Calculated properties

* TaSe2 contact to single-layer ZrSe3: r²SCAN+rVV10 work of separation without relaxation 0.284 J m⁻², sheet-to-surface distance 3.459 angstrom, WF of the contact 5.570 eV, E_vac(with sheet) − E_vac(without sheet) -0.132 eV
* AuCd-type PtMo: PBEsol average volume per atom 14.9 Å³ per atom
* MgBiAgCl6 (#163): r²SCAN+rVV10 energy above the convex hull 15 meV atom⁻¹, E_coh 3.14 eV per atom, ρ 4.09 g cm⁻³, ΔEf with SOC -1.375 eV per atom
* Ru3TiC2N2 (#139): r²SCAN+SOC density of states N(E) averaged over approximately EF ± 0.2 eV 0.876 states/eV per atom
* TiW2Ni (P4/nmm), compare: mixture: BEEF-vdW against the same mixture relaxed again BEEF-vdW energy relative to the mixture of competing phases 29 meV atom⁻¹
* C8H12FNO4S (#2): r²SCAN+rVV10 B0 14 GPa
* Cu6TiVSe8 (P-4m2): r2SCAN elastic stiffness C11 60.3 GPa, elastic stiffness C12 28.6 GPa, elastic stiffness C13 18.0 GPa, elastic stiffness C33 71.8 GPa, elastic stiffness C44 17.5 GPa, elastic stiffness C66 26.7 GPa
* C14H10N2O6V (#2): r²SCAN+rVV10 V atomic magnetic moment μ(V) 0.66 Bohr magnetons
* NpNaO4 (#65): r2SCAN calculated band-gap energy 1.28 eV
* CdZn7Se8 (F-43m): HSE06 calculated Eg^SOC 2.01 eV, ρ 5.23 g cm⁻³, energy above the convex hull of competing phases 11 meV atom⁻¹
* Si (100) [Fd-3m]/GaN (11-20) [P63mc]: r²SCAN+rVV10 with HSE06 band edges VBO (Si − GaN) 2.13 eV, CBO (Si − GaN) 0.04 eV; vs measured: the interface of GaN with Si: valence band offset 1.8 eV (in size), conduction band offset 0.5 eV (in size)
* LiEuTiO4 (Pbcm): r2SCAN pressure coefficient of the band gap dE_g/dP 14.3 meV/GPa, calculated ∂Eg/∂(ln V) -1.48 eV, calculated logarithmic volume derivative of the minimum direct bandgap -1.48 eV, volume scaling exponent of the magnetic moment 0.09, bulk modulus 103 GPa
* Cu3NiSe2S2 (Cmm2): r2SCAN formation energy -0.22 eV per atom
* Mo6GeSi (Pm-3): PET-MAD-S 1.6 (machine-learned potential) softest optical mode frequency at q = 0 (negative if unstable) 139.5 1/cm
* ZnAgLa2 (#25): r2SCAN L* (CIELAB colour) 82, a* value -2, color parameter b* 5, chroma C* 5
* NiAs-type MgTe: r2SCAN average volume per atom 26.3 Å³ per atom; vs measured: MgTe (P63mc): volume 33.00 Å³/atom (diffraction)